Compound  Space group  System  Method  Remark  Calculated VBM–CBM gap [eV]  observed
TiCuAl4  Amm2  -  rMS-RPBEl  -  0.00  -
CaSbO₃  R-3  sheared by +3% between the [11-20] and [0001] axes  PBE0  -  3.21  -
BiCdTe  R-3m  -  optB86b-vdW  -  0.00  -
ordered Ba₀.₅Sr₀.₅BiO₃  P2₁  -  HSE  -  1.17  -
BaCaSnO₄  Cmc2₁  -  GW (G₀W₀@HSE06)  -  4.97  -
RuAl2  Fddd  -  optB86b-vdW  doubtful: the gap is so narrow that the bands may be crossed or inverted  0.09  band gap = 0.3 eV (polycrystal, 95% dense, Arrhenius fit of resistivity above 500 K)
NaLi₂Rh₃S₆  R-3  +1.6% axial strain in the [0001] direction  DSH  -  2.43  -
K₄PbO₄  P-1  -  HSE  -  3.23  -
Rh₂BiSb  P2₁/c  -  HSE  -  0.00  -
ordered K₀.₈₇₅Na₀.₁₂₅Sn₀.₂₅Ge₀.₇₅  Pa-3  -  HSE  -  1.85  -
VSe₅  P-1  spin-unpolarized  r²SCAN+rVV10  -  0.58  -
Cu2IrHg  P4/mmm  on the lattice of Cu2IrZn  AM05  -  0.00  -
MgCu3P2  C2/m  -  r²SCAN  -  0.00  -
germanium carbide  R-3m  -  HSE12s  -  1.11  -
Ba2CuMoO6  I4/mmm  -  r²SCAN+U  -  1.98  -
Na₆CaBr₈  Fm-3m  -  r²SCAN+rVV10  -  5.11  -
Cs₃Tb₃NpS₈  R-3m  -  HSE  4f levels left out  2.91  -
Cs₂HfTe₃  Cmcm  -  HSE  -  1.67  -
LaMoN₃  R3c  -  HSE  -  2.06  -
Ca₂Hf₇O₁₆  R-3  -  GW (G₀W₀@r²SCAN)  -  6.52  -
Ca₂ZrO₄  P2₁/c  -  r²SCAN  -  4.51  -
ordered Hf₀.₅Ti₁.₅CN  P4/mmm  -  HSE  -  0.00  -
LiMgLaPd₂  I-4m2  -  HSE  -  0.00  -
ordered Mg₀.₅Hg₀.₅S (010)  Cm  7.6 Å thick  r²SCAN  -  2.08  -